| formula | space group | system | measured | theory | volume [Å³ per atom] |
|---|---|---|---|---|---|
| rock-salt lanthanum monosulfide | Fm-3m, cubic | biaxially strained by -0.8% in the (001) plane | unstrained LaS (Fm-3m): volume = 24.24 Å³/atom (diffraction) | PET-OMat-S (machine-learned potential) | 25.0 |
| Hg3IBr5 | Cc | - | - | r2SCAN+rVV10 | 32.5 |
| rock-salt hafnium monocarbide | - | biaxially strained by -1% in the (001) plane | - | DFT-r2SCAN | 12.3 |
| RbNb(AsO4)2 | C2/m, monoclinic | - | - | DFT-r2SCAN | 16.8 |
| fluorite CdF2 | Fm-3m | +0.8% biaxial strain in the (001) plane | unstrained CdF2 (Fm-3m): volume = 13.03 Å³/atom (diffraction) | DFT-PBEsol | 13.1 |
| calcium carbonate (CaCO3) | R3m, rhombohedral | - | CaCO3 (R-3c): volume = 12.27 Å³/atom (diffraction) | DFT-HSE06 | 11.6 |
| Ca2Rh3Be | P6_3/mmc, hexagonal | - | - | DFT-r2SCAN | 16.6 |
| Li4HgP2 | R-3m | - | - | r2SCAN+rVV10 | 18.8 |
| L12 ytterbium trialuminide | - | - | - | DFT-r2SCAN | 18.5 |
| V2Fe3In | P-3m1 | - | - | DFT-PBEsol | 12.5 |
| Cs2Pd2Pt | R-3m, rhombohedral | - | - | DFT-r2SCAN | 41.1 |
| RhPb | Pm-3m, cubic | - | RhPb (P6/mmm): volume = 20.61 Å³/atom (diffraction) | DFT-r2SCAN | 18.7 |
| barium orthovanadate (Ba3V2O8) | R-3m, rhombohedral | - | volume = 15.88 Å³/atom (diffraction) | DFT-r2SCAN | 15.9 |
| KCdZrF7 | Cmcm | - | - | DFT-r2SCAN | 15.8 |
| Th3HfO8 | I-42m | - | - | DFT-r2SCAN | 14.2 |
| In3GaN4 | P-4m2, tetragonal | - | - | DFT (LDA) | 14.0 |